D03 Fe3Ga, double counting: fixed, kelvin: 600 | PBEsol+DMFT at 600 K with a fixed double counting | minimum of the magnetic-ion character at the VBM and at the CBM (DMFT, 0 if gapless or if the gap is set by a wide band) 0.0 % | mean long-time local moment on iron in dynamical mean-field theory 1.6 Bohr magnetons
SnClF (space group Pnma), gap: HSE06, wavelength: 532, thickness: 500 | an independent-particle absorption spectrum with spin-orbit coupling (PBE, with HSE06's shift) | calculated blueshift of the optical absorption onset from the electronic band gap, spin–orbit effects included 0.31 eV | polarization anisotropy of the absorption onset with spin-orbit coupling 0.02 eV | optical absorption coefficient at 532 nm including spin-orbit coupling 0.00 per μm | maximum theoretical photovoltaic efficiency of a 500 nm thick absorber layer including spin-orbit coupling 0.0 % | n(532 nm) with SOC 2.13 | double refraction at a wavelength of 532 nm with spin-orbit effects included 0.121
antifluorite lithium selenide | HSE06@PBE | calculated electronic band gap 3.79 eV
tin telluride (space group P6_3/mmc) | r2SCAN+rVV10 | mass per unit volume 6.41 g/cc | atomization energy per atom 3.14 eV/atom | DOS at EF 0.225 per eV per atom [measured: SnTe (Fm-3m): cohesive energy = 568 kJ/mol (heats of formation); SnTe (cubic, Fm-3m): density = 6.45 g/cm³]
rutile (titanium dioxide) | r2SCAN+U | mass per unit volume 4.23 g/cc [measured: density = 4.2 g/cm³ (rutile, 293 K)]
RbRu2O5F (space group I4_1md) | HSE06 | calculated electronic band gap 1.48 eV
lanthanum neptunium oxide (La3NpO8) (space group Pm-3m), element: Np | harmonic phonons in HSE06 (as a correction to r2SCAN's) | wavenumber of the lowest-lying q = 0 optical phonon at the HSE06 level (negative for an unstable mode) -148 cm^-1 | highest Γ-point phonon frequency without LO-TO splitting (HSE06) 645 cm^-1 | HSE06 frequency of the lowest cell-doubling zone-boundary mode (imaginary modes shown as negative) -194 cm^-1 | wavenumber of the largest imaginary mode at the HSE06 level (written as negative, 0 if absent) -194 cm^-1 | phonon ω_max (HSE06) 645 cm^-1
indium gallium selenide (InGa2Se3) (space group P1) | HSE06 | calculated electronic band gap 1.57 eV
TiSiC2 (space group P-4m2), under biaxial strain of -1% in the (110) plane | rSCAN | harmonic average of the effective mass of holes over crystal directions 1.230 m_e | strain energy per atom 1.654 meV/atom | ⟨σ∥⟩ (tension positive) -2.186 GPa
BN (space group F-43m), +1.5% uniaxial strain along [110] | GGA-PBEsol | volume per atom 5.9 Å³/atom [measured: unstrained BN (F-43m): volume = 5.91 Å³/atom (diffraction)]
radium niobium molybdenum oxide (Ra2NbMoO6) (space group Fm-3m) | r²SCAN | magnetic moment 0.00 Bohr magnetons per atom
lithium strontium silicide (Li6SrSi) (space group R-3m) | r²SCAN | calculated electronic band gap 0.00 eV
Te4O9 (space group R-3) | r2SCAN+rVV10 | mass per unit volume 5.98 g/cc | decomposition energy (negative if stable) -6 meV/atom | atomization energy per atom 3.84 eV/atom [measured: density = 5.9 g/cm³ (single crystal)]
lutetium nickel arsenide (LuNiAs) (space group P6_3/mmc) | r²SCAN | shear modulus G 55 GPa | elastic modulus 143 GPa
magnesium zinc oxide (MgZnO2) (space group P-6m2), under biaxial strain of -3% in the (0001) plane | r2SCAN+D3(BJ) | conduction-band effective mass 0.28 m_e
RbAl(SeO4)2 (space group P-1) | r²SCAN | calculated electronic band gap 4.34 eV